First-principles data

| formula | space group | case | functional | result | experimental value |
|---|---|---|---|---|---|
| cesium calcium hydride (CsCaH3) | #221 | - | GGA-PBE | ν (Hill average) 0.177; v_L (polycrystal) 4.077 km s⁻¹; speed of sound (shear waves, polycrystal) 2.553 km s⁻¹; Debye temperature from elastic constants 309.7 K | - |
| B1 strontium sulfide | - | - | GGA-PBE | ν (Hill average) 0.228; v_L (polycrystal) 5.073 km s⁻¹; speed of sound (shear waves, polycrystal) 3.013 km s⁻¹; Debye temperature from elastic constants 327.6 K | - |
| zinc-blende boron phosphide | #216 | at 20 GPa | GGA-PBEsol | ν (Hill average) 0.195; v_L (polycrystal) 12.11 km s⁻¹; speed of sound (shear waves, polycrystal) 7.455 km s⁻¹; Debye temperature from elastic constants 1120 K | BP (F-43m) at ambient pressure: Poisson's ratio 0.15 (polycrystal, derived from nanoindentation modulus and X-ray bulk modulus), Debye temperature 985 K |
| aluminum antimonide (AlSb) | - | - | PBE+D3(BJ) | ν (Hill average) 0.271; H_V (empirical estimate) 4.559 GPa; v_L (polycrystal) 4.790 km s⁻¹; speed of sound (shear waves, polycrystal) 2.685 km s⁻¹; Debye temperature from elastic constants 288.0 K | Poisson's ratio 0.268 (isotropic average of measured elastic constants), microindentation hardness 400 kgf/mm² (sphalerite, 50 g load), longitudinal speed of sound 4.85 km/s (298 K), transverse speed of sound 2.84 km/s, Debye temperature 292 K (zincblende, 300 K) |